First-principles data

MACE-MPA-0 (machine-learned potential) run on cubic GaNi (Pm-3m), with the lattice vectors of RuGa finished: bulk modulus B0 = 70 GPa
PET-OMAD-S (machine-learned potential) run on tetragonal In2AlP2As (I-4m2) finished: bulk modulus B0 = 66 GPa
r²SCAN run on monoclinic Na3SbO4 (P2/c) finished: bulk modulus B0 = 78 GPa
MACE-MPA-0 (machine-learned potential) run on hexagonal InTi2Ge (P6_3/mmc) finished: bulk modulus B0 = 97 GPa
GGA-PBE run on tetragonal PdS (P4_2/mmc) finished: bulk modulus B0 = 100 GPa
GGA-PBEsol run on In4Sb3As (P-43m) finished: bulk modulus B0 = 45 GPa
r²SCAN run on orthorhombic Ti3BN (Cmcm) finished: bulk modulus B0 = 207 GPa
r2SCAN+rVV10 run on rhombohedral Th5Gd2Ba3As10 (R-3m) finished: bulk modulus B0 = 74 GPa
GGA-PBEsol run on IrPd (P4/mmm) finished: bulk modulus B0 = 294 GPa
PET-OMAD-S (machine-learned potential) run on tetragonal Ga2PSb (I-42d) finished: bulk modulus B0 = 63 GPa
r²SCAN run on Mg3Pd4Pt2Cu3 (P-4m2) finished: bulk modulus B0 = 147 GPa
PET-OMAD-S (machine-learned potential) run on tetragonal ZnNaP (P4/nmm) finished: bulk modulus B0 = 46 GPa
PET-OMAD-S (machine-learned potential) run on rhombohedral BiTlSe2 (R-3m) finished: bulk modulus B0 = 39 GPa [expt.: bulk modulus 35.1 GPa (powder, equation of state under pressure)]
r²SCAN run on hexagonal NiThSi (P6_3/mmc) finished: bulk modulus B0 = 128 GPa
MACE-MPA-0 (machine-learned potential) run on tetragonal NbTaMoC3 (I4mm) finished: bulk modulus B0 = 348 GPa
r²SCAN run on LiYBe2O4 (I-4) finished: bulk modulus B0 = 149 GPa
PET-OMat-S (machine-learned potential) run on orthorhombic Li5NaS3 (Imm2) finished: bulk modulus B0 = 36 GPa
PET-OMat-S (machine-learned potential) run on tetragonal Al3RuPtRh (P4mm) finished: bulk modulus B0 = 190 GPa
GGA-PBEsol run on tetragonal KCsI2 (P4/mmm) finished: bulk modulus B0 = 11 GPa
PET-OMAD-S (machine-learned potential) run on zinc-blende GaP (F-43m) finished: bulk modulus B0 = 78 GPa [expt.: bulk modulus 89 GPa (cubic)]
GGA-PBEsol run on 4H-Ge finished: bulk modulus B0 = 65 GPa [expt.: Ge (Fd-3m): bulk modulus 77.2 GPa (isothermal)]
SevenNet-l3i5 (machine-learned potential) run on Pd finished: bulk modulus B0 = 166 GPa [expt.: bulk modulus 187 GPa (fcc, 298 K, annealed)]
PET-OMat-S (machine-learned potential) run on WAlN2 (P3m1) finished: bulk modulus B0 = 235 GPa
GFN1-xTB (tight binding) run on monoclinic Ni3CoGeSi3 (Pm) (remark: doubtful: it relaxed to a cell whose proportions differ from the given one's by over 8%) finished: bulk modulus B0 = 107 GPa
r²SCAN run on hexagonal Al3FeSc3Si2 (P-62m) finished: bulk modulus B0 = 108 GPa
r2SCAN+rVV10 run on orthorhombic Ga2Se3 (Imm2) finished: bulk modulus B0 = 38 GPa [expt.: Ga2Se3 (Cc): bulk modulus 51 GPa (powder, high-pressure X-ray diffraction)]
r²SCAN run on orthorhombic MgSiN2 (Pna21) finished: bulk modulus B0 = 186 GPa [expt.: bulk modulus 184 GPa (powder)]
GGA-PBEsol run on tetragonal In4As3Sb (I-42m) finished: bulk modulus B0 = 52 GPa
GGA-PBE run on orthorhombic CrErO3 (Pnma) finished: bulk modulus B0 = 194 GPa
GGA-PBEsol run on cubic AuSb2 (Pa-3), pressure: 2 GPa finished: bulk modulus B0 = 98 GPa
r²SCAN run on rhombohedral BaZnC2O6 (R-3m) finished: bulk modulus B0 = 86 GPa
GGA-PBEsol run on tetragonal AlGa2NAs2 (I-4m2) finished: bulk modulus B0 = 91 GPa